Calculated properties

NaBiGeS₃ [P2₁/m] by HSE06 → calculated energy gap 1.59 eV
FeRuIrGa [F-43m] by r2SCAN → unscreened intraband plasma energy 4.96 eV, lowest-energy plasmon 20.27 eV, fraction of incident sunlight absorbed by an opaque specimen 45 %, fraction of daylight transmitted by a 10-nm-thick film 15 %, mean interband ε″ (800–2500 nm) 14
HfBiTe, isolated sheet, double layer, interlayer rotation 180°, Te at the Bi top site by rev-vdW-DF2 → density of states within about 0.2 eV of the Fermi energy 0.468 states/eV per atom, bilayer E_bind per unit area 0.275 J m⁻²
Ca₂Nb₂O₇ [P-1] by r2SCAN → shear elastic modulus 34 GPa, Young modulus 90 GPa
K₂GeBr₄ [Fdd2] by r2SCAN+rVV10 → electron m* (∥ a) 1.4 m_e, m_e* along b 1.8 m_e, effective electron mass in the c direction 2.7 m_e
CdZnTe₂ [P-4m2] by r2SCAN → fixed-lattice el-ph contribution to dE_g/dT at 300 K -0.28 meV/K, band gap ZPR at fixed lattice parameters -32 meV, electron-phonon renormalization of the band gap at 300 K (fixed lattice) -99 meV
SrInF₅ [C2/c], (11-2)-oriented surface, F termination above F and F by r2SCAN → surface formation energy 0.42 J m⁻²
rhombohedral B₁₃C₂ by HSE06 → calculated energy gap 0.00 eV
ScTa₄S₈ [P6₃/mmc] by r2SCAN → average volume of scandium atoms by Bader partitioning 10.3 Å^3, average volume of tantalum atoms by Bader partitioning 13.2 Å^3, average volume of sulfur atoms by Bader partitioning 23.3 Å^3
half-Heusler YNiBi by r2SCAN → shortest Ni–Bi bond length 2.79 angstrom, shortest Y–Ni bond length 2.79 angstrom
CoCu₂In₂ [P3m1] by HSE06 → density of states within about 0.2 eV of the Fermi energy 0.310 states/eV per atom, spin polarization ratio near the Fermi energy -32.67 %
V₂Fe [Fddd] by PBEsol → formation energy per atom -0.04 eV per atom
NiRhTaO₆ [P4₂nm] by r2SCAN+U and HSE06 (remark: signs depend on the cell's orientation) → piezoelectric strain coefficient d15 0.7 pC/N, piezoelectric strain coefficient d31 5.0 pC/N, piezoelectric strain coefficient d33 -5.7 pC/N
LaIr₂B₂N [I4/mmm], ε_[001] = -0.8%, uniaxial by SevenNet-0 (machine-learned potential) → wavenumber of the lowest-lying optical phonon at the Brillouin zone centre (negative if imaginary) 67.89 cm-1
NaCo₂(SeO₄)₂(OH)·H₂O [Cm] by r2SCAN+U, with HSE06's ε∞ → max. k_t² 2.8 %, g_33,max 53.2 mV m/N, highest thin-film figure of merit for energy harvesting (e31,f²/ε) 0.6 GPa, maximum thickness-shear electromechanical coupling coefficient k² 0.8 %
YZn₃N₃ [P6₃/mmc] by HSE06 → calculated maximum gap around the Fermi energy 1.844 eV, calculated highest occupied to lowest unoccupied eigenvalue gap 1.844 eV
LiTaOsSn [F-43m] by HSE06 → calculated lowest direct bandgap 2.12 eV, calculated fundamental gap including spin–orbit effects 1.13 eV, calculated minimum vertical band gap in the presence of SOC 1.81 eV
BaSr₂Ga₂Si₂ [Immm] by r2SCAN (remark: metallic, and in good metals electrons carry most of the heat) → K/G 1.32, v_l 4.66 km s⁻¹, speed of sound (transverse waves) 2.86 km s⁻¹, v_m 3.16 km s⁻¹, Debye temperature 308 K, κ_ph,min 0.62 W/mK
NiSi [Pmmn], substitutional Al on the Si site (AlSi), x_Al = 12.5% by PBEsol → density of states within about 0.4 eV of the Fermi energy 0.221 states/eV per atom
NaLiAs₂S₄ [P1] by r2SCAN shifted to the HSE06 gap → static index of refraction (electronic only) 2.52, ε_∞ 6.33, RI at 589 nm 2.84, zero-frequency electronic birefringence Δn(0) 0.270, birefringence at a wavelength of 589 nm 0.477, direct absorption edge (α = 1 μm⁻¹) 2.19 eV
Ru₇B₃ [P6₃mc] by phonons alone in r2SCAN, at 300 K → electron MFP at 300 K from r²SCAN 1.4 nm
LuFe₂B₂ [I4/mmm] by r2SCAN with spin–orbit coupling → magnetocrystalline anisotropy energy per unit volume 3.78 MJ/m³, magnetocrystalline energy 0.65 meV per magnetic atom, magnetocrystalline anisotropy field μ₀H_A 13 T, magnetic hardness parameter κ 3.07, upper bound on (BH)_max 100 kJ/m³, spin magnetisation 0.71 T
C10H4N2S2 [P-1], -1% biaxial strain in the (010) plane by HSE06+D3 → calculated energy gap 2.64 eV
KPd₂S₃ [R-3m] by HSE06 → calculated energy gap 1.79 eV
ScZr4Cu [P4/mmm] by r2SCAN → N(E_F) 0.99 per eV per atom
Mg2MoO4(SeO3) [P21], at 600 K by r2SCAN → phononic part of the thermal conductivity for heat flow along the crystallographic a axis 1.4 W/mK, lattice contribution to the b-axis thermal conductivity 1.2 W/mK, κ_L along c 1.3 W/mK
BaLaPt₈B₂ [P6/mmm] by r2SCAN → shortest Pt–B bond length 2.21 angstrom, shortest Pt–Pt bond length 2.78 angstrom, shortest Ba–Pt bond length 3.17 angstrom, shortest La–Pt bond length 3.22 angstrom
HfOS [P2₁3], antisite S on the O sublattice (SO) by r2SCAN with HSE06 band edges (remark: further charges may be stable) → transition level ε(2+/4+) measured from the VBM 0.41 eV, transition level ε(2+/4+) measured down from the CBM 3.60 eV, transition level ε(+/2+) measured from the VBM 0.64 eV, transition level ε(+/2+) measured down from the CBM 3.38 eV, transition level ε(0/+) measured from the VBM 0.84 eV, donor ionization energy (0/+) 3.17 eV
I4/mmm WSi2(101) on C2/m BiS2(10-1) by r2SCAN+rVV10 with HSE06 band edges (remark: this method failed a lab check: a barrier's change between two metals on one substrate) → p-type Schottky barrier 0.72 eV
Na4AuIBrCl [P2/m], -1.6% uniaxial strain along [001] by PBE0 → calculated E_g^dir 3.550 eV
C6H6MnO6S [Pnma] by r2SCAN+rVV10 → size of the S NMR quadrupolar coupling C_Q 25.8 MHz, maximum sulfur nuclear quadrupole resonance (NQR) frequency 13.2 MHz
CuGeO3 [P-1] by r2SCAN+U → mean atomic volume 11.3 Å^3/atom [experiment: CuGeO3 (Pmma): volume = 11.95 Å³/atom (diffraction)]